Within r2SCAN, HoTiO3 (Pnma) (remark: 4f moments left out) is found to have a largest atomic magnetic moment of 0.65 μ_B, a μ0M of 0.21 T and a FM stabilisation energy against the most favourable competing order of 10 meV per magnetic atom. In the lab, it shows an ordered moment of 8.1 μB (for Ho, neutron diffraction).

FeCo3 (Pm-3m) was studied in PBE, where its largest atomic magnetic moment equals 2.62 μ_B, its μ0M equals 1.94 T, its absolute value of the spin polarization at EF equals 67 % and its FM stabilisation energy against the most favourable competing order equals 92 meV per magnetic atom.

Within r2SCAN+rVV10, MnNiGeSb (P3m1) is found to have a largest atomic magnetic moment of 3.71 μ_B, a μ0M of 0.00 T, an absolute value of the spin polarization at EF of 0.0 % and a FM stabilisation energy against the most favourable competing order of -52 meV per magnetic atom.

YVI6 (R3) was studied in r2SCAN+rVV10, where its largest atomic magnetic moment equals 1.97 μ_B and its μ0M equals 0.08 T.

K2NaOsO6 (Imm2) was studied in r2SCAN, where its largest atomic magnetic moment equals 0.49 μ_B, its μ0M equals 0.00 T and its FM stabilisation energy against the most favourable competing order equals -2 meV per magnetic atom.

Within r2SCAN+rVV10, HfMoI7 (Cm) is found to have a largest atomic magnetic moment of 2.11 μ_B and a μ0M of 0.00 T.

Na3Ni5O10Br2 (P1) was studied in r2SCAN+rVV10 (remark: the magnetic order is undecided), where its largest atomic magnetic moment equals 0.80 μ_B, its μ0M equals 0.00 T and its FM stabilisation energy against the most favourable competing order equals 0.0 meV per magnetic atom.

Within r2SCAN, Ce3Co7P5 (I-4m2) (remark: the magnetic order is undecided) is found to have a largest atomic magnetic moment of 1.98 μ_B, a μ0M of 0.32 T and an absolute value of the spin polarization at EF of 58 %.

Within HSE06, CoFe3O6 (R3) is found to have a largest atomic magnetic moment of 3.94 μ_B, a μ0M of 0.60 T and a FM stabilisation energy against the most favourable competing order of -156 meV per magnetic atom.

Li2CrO3 (C2/c) was studied in r2SCAN+U, where its largest atomic magnetic moment equals 1.57 μ_B, its μ0M equals 0.00 T and its FM stabilisation energy against the most favourable competing order equals -2 meV per magnetic atom.

Within r2SCAN, Mn2Ir4ZnGa (P4/mmm) is found to have a largest atomic magnetic moment of 3.72 μ_B, a μ0M of 0.00 T, an absolute value of the spin polarization at EF of 0.0 % and a FM stabilisation energy against the most favourable competing order of -98 meV per magnetic atom.

Within r2SCAN+U, TlBa2FeO5 (P4/mmm) is found to have a largest atomic magnetic moment of 3.84 μ_B, a μ0M of 0.00 T and a FM stabilisation energy against the most favourable competing order of -136 meV per magnetic atom.

Within r2SCAN, SrTaN2 (P63/mmc) (remark: the magnetic order is undecided) is found to have a largest atomic magnetic moment of 0.20 μ_B, a μ0M of 0.12 T, an absolute value of the spin polarization at EF of 32 % and a FM stabilisation energy against the most favourable competing order of 2.2 meV per magnetic atom.

Pb2Mn7O9 (Imm2) was studied in r2SCAN+U (remark: the magnetic order is undecided), where its largest atomic magnetic moment equals 4.00 μ_B, its μ0M equals 0.21 T and its FM stabilisation energy against the most favourable competing order equals -160 meV per magnetic atom.

Within r2SCAN, Mn3Ni6Zn4Sb7 (R3) is found to have a largest atomic magnetic moment of 3.93 μ_B, a μ0M of 0.41 T, an absolute value of the spin polarization at EF of 12 % and a FM stabilisation energy against the most favourable competing order of 46 meV per magnetic atom.

Within r2SCAN, RuZn (Pm-3m) is found to have a largest atomic magnetic moment of 1.08 μ_B, a μ0M of 0.50 T, an absolute value of the spin polarization at EF of 49 % and a FM stabilisation energy against the most favourable competing order of 71 meV per magnetic atom.

Within r2SCAN+U, Cs2MnVI6 (Fm-3m) is found to have a largest atomic magnetic moment of 4.62 μ_B, a μ0M of 0.24 T and a FM stabilisation energy against the most favourable competing order of 8 meV per magnetic atom.

RbMnF4 (P21/c) was studied in r2SCAN+U (remark: the magnetic order is undecided), where its largest atomic magnetic moment equals 3.29 μ_B, its μ0M equals 0.50 T and its FM stabilisation energy against the most favourable competing order equals 0.0 meV per magnetic atom. In the lab, RbMnF4 (phase not stated) shows an ordered moment of 2.97 μB (for Mn, 1.5 K, neutron powder diffraction).

NaVO2 (R-3m) was studied in r2SCAN+U+rVV10, where its largest atomic magnetic moment equals 1.51 μ_B and its μ0M equals 0.00 T. As measured, NaVO2 (C2/m) has an ordered moment of 0.98 μB (powder, for V).

Within PBE, MnRhP (Pnma) is found to have a largest atomic magnetic moment of 3.05 μ_B, a μ0M of 0.90 T, an absolute value of the spin polarization at EF of 49 % and a FM stabilisation energy against the most favourable competing order of 118 meV per magnetic atom. When MnRhP (P-62m) is measured, the saturation moment per atom is 1.067 μB (single crystal, 2 K, SQUID magnetometry).

CsReCl4 (C2/c) was studied in r2SCAN+rVV10, where its largest atomic magnetic moment equals 2.29 μ_B, its μ0M equals 0.00 T and its FM stabilisation energy against the most favourable competing order equals -111.6 meV per magnetic atom.

Within r2SCAN, Li8Fe3Pd9 (R-3m) (remark: the magnetic order is undecided) is found to have a largest atomic magnetic moment of 3.12 μ_B, a μ0M of 0.39 T, an absolute value of the spin polarization at EF of 29 % and a FM stabilisation energy against the most favourable competing order of 0.0 meV per magnetic atom.

LiMnF4 (P21/c) was studied in r2SCAN+U+rVV10 (remark: the magnetic order is undecided), where its largest atomic magnetic moment equals 3.28 μ_B, its μ0M equals 0.72 T and its FM stabilisation energy against the most favourable competing order equals 0.0 meV per magnetic atom.

Within r2SCAN, Co6Ga2Se7S2 (F222) is found to have a largest atomic magnetic moment of 2.24 μ_B, a μ0M of 0.00 T and a FM stabilisation energy against the most favourable competing order of -169 meV per magnetic atom.